compound  symmetry  case  method  remark  result  experiment
rhombohedral uranyl difluoride (UO2F2)  R-3m, No. 166  -  r2SCAN+rVV10 with independent particles and HSE06's gap, at long wavelengths  -  long-wavelength birefringence in the independent-particle approximation 0.303; long-wavelength refractive index (IPA) 1.68  -
orthorhombic cadmium(II) hydroxide (Cd(OH)2)  Fdd2, No. 43  -  HSE  -  calculated lowest direct bandgap 4.19 eV  -
Zr2VN3  P-3m1  -  r²SCAN  doubtful  volume per atom 10.9 Å3/atom  -
monoclinic Lu2Hf4O11  Cm, No. 8  -  G0W0 with the Bethe-Salpeter equation (from r2SCAN)  estimated for the indirect exciton, with the direct one at 6.17 eV  calculated optical energy gap from BSE on top of G0W0 5.94 eV  -
rhombohedral Ti4TaP5  R-3m, No. 166  -  r²SCAN  -  volumetric mass density 5.58 g/cm³; signed distance to the hull of all other phases (positive above) 64 meV atom⁻¹; energy of cohesion 5.56 eV atom⁻¹; density of states at the Fermi energy 0.72 per eV per atom  -
tetragonal RbBa2AgO4  I4/mmm, No. 139  -  r2SCAN+rVV10  -  volume per atom 18.1 Å3/atom  -
fluorite-type silicon dioxide  -  -  LDA  -  calculated band gap E_g 1.84 eV  SiO2 (α-quartz, P3121): band gap = 8.9 eV
L12 TiPd3  Pm-3m, No. 221  +1.6% axial strain in the [001] direction  SevenNet-0 (machine-learned potential)  -  volume per atom 15.2 Å3/atom  unstrained TiPd3 (Pm-3m): volume = 13.94 Å³/atom (diffraction)
Cs8Hf4AsF21  P321  -  r²SCAN  -  calculated band gap E_g 2.32 eV  -
ThOTe  P4/nmm  -  r2SCAN+rVV10  -  volumetric mass density 9.58 g/cm³; signed distance to the hull of all other phases (positive above) -97 meV atom⁻¹; energy of cohesion 6.84 eV atom⁻¹  density = 9.72 g/cm³ (PbFCl type, X-ray density, X-ray diffraction)
monoclinic HfTaSe2Te2  Pm, No. 6  freestanding sheet, number of layers: 2  PBE+D3(BJ)  -  cleaving energy 0.59 J m-2  -
cubic HgZnAs  F-43m, No. 216  -  r²SCAN  -  volumetric mass density 8.375 g/cm³; avg. NN distance r_NN 2.800 Å; length of lattice vector a 6.466 Å; mean bond length between the Hg site and its 4 nearest neighbours 2.800 Å  -
A15 Nb3Pb  -  neutral Pb-on-Nb antisite (PbNb), 32-atom supercell, Pb-rich conditions  MACE-MPA-0 (machine-learned potential)  -  energy of formation 1.77 eV  -
Li  Fm-3m  +3.6% biaxial strain in the (110) plane  LDA  -  near-Fermi-level density of states (DOS, window half-width ≈ 0.2 eV) 0.496 states/eV per atom; average Fermi velocity 7.976 10⁵ m/s; direction-averaged Drude plasma frequency 6.476 eV; directionally averaged resistivity–mean free path product 9.860 10⁻¹⁶ Ω m²; average of the two in-plane principal stresses (tension taken as positive) 1.059 GPa  unstrained Li (Im-3m): plasma energy = 6.4 eV (Drude fit to optical data)
hexagonal BaMo3S3  P63/m, No. 176  -  r²SCAN  -  volumetric mass density 5.97 g/cm³; signed distance to the hull of all other phases (positive above) 71 meV atom⁻¹; energy of cohesion 5.05 eV atom⁻¹; density of states at the Fermi energy 0.31 per eV per atom  -
trigonal TiSiC2  P3m1, No. 156  +1% axial strain in the [1-100] direction  r²SCAN  -  ⟨ε_⊥⟩ -0.310 %  -
orthorhombic Ag2Zr2F11  Cmmm, No. 65  -  r²SCAN  -  magnetic moment per atom 0.00 μ_B/atom  -
monoclinic sodium (Na)  C2/m, No. 12  -  r²SCAN  -  volume per atom 37.7 Å3/atom  Na (Im-3m): volume = 37.98 Å³/atom (78 K, diffraction)
Co2Cu3  Immm  (001) surface, 12.6 Å film  GGA-PBEsol  -  magnetic moment per atom 0.65 μ_B/atom  -
tetragonal Li4BaN2  I41/amd, No. 141  -  GGA-PBEsol  -  bulk elastic modulus 52 GPa  -
TmBe3N3  P63/mmc  -  r²SCAN  4f moments left out  magnetic moment per atom 0.00 μ_B/atom  -
zincblende aluminium phosphide  F-43m, No. 216  -1% axial strain in the [001] direction  GGA-PBE  -  volume per atom 20.9 Å3/atom  -
tetragonal calcium acetylide (CaC2)  I4/mmm, No. 139  -  r²SCAN  -  volumetric mass density 2.23 g/cm³; signed distance to the hull of all other phases (positive above) -24 meV atom⁻¹; energy of cohesion 5.91 eV atom⁻¹  density = 2.22 g/cm³ (tetragonal, 298 K)
Sc3In2Se4  P-3m1  -  r2SCAN+rVV10  -  volume per atom 23.6 Å3/atom  -
monoclinic PbLaAlS4  P21, No. 4  -  r²SCAN  -  signed distance to the hull of all other phases (positive above) 48 meV atom⁻¹  -
CSi2  P3m1  -  GGA-PBE  -  volume per atom 12.9 Å3/atom  -
rhombohedral InBPSb  R3m, No. 160  -  PET-OMat-S (machine-learned potential)  without LO-TO splitting  highest optical phonon frequency at Γ 663 cm^-1  -
Zr5NiBi3  P63/mcm  -  PBEsol, quasi-harmonic to first order  -  α_L (directional mean, 300 K, PBEsol) 10.8 ppm/K; PBEsol mean coefficient of linear thermal expansion (CLTE) between 300 and 1000 K 11.3 ppm/K; mode-averaged Grüneisen parameter at 300 K calculated with the PBEsol functional 1.90; (∂P/∂T)_V at 300 K from PBEsol 3.63 MPa/K  -
hexagonal ZrTiSn  P63/mmc, No. 194  -  r²SCAN  -  heat of formation -0.48 eV atom⁻¹  -
RhTaO4  I41md  (100) surface  r2SCAN+rVV10  -  VBM depth below vacuum 6.37 eV  -
orthorhombic DyPtGe  Pnma, No. 62  -  PBEsol, harmonic  -  highest phonon frequency calculated with PBEsol 233 cm^-1; most negative imaginary-mode wavenumber calculated with the PBEsol functional (0 if none) 0 cm^-1; PBEsol frequency of the lowest zone-center optical mode (imaginary given as negative) 72 cm^-1; normalized first moment of the Ge partial phonon DOS (PBEsol) 173 cm^-1; 1D u_rms (Ge, 298 K, PBEsol) 0.079 Å; 1D u_rms (Ge, 0 K, PBEsol) 0.0398 Å  -
triclinic HfNiH  P-1, No. 2  -  r²SCAN  -  calculated band gap E_g 0.00 eV  -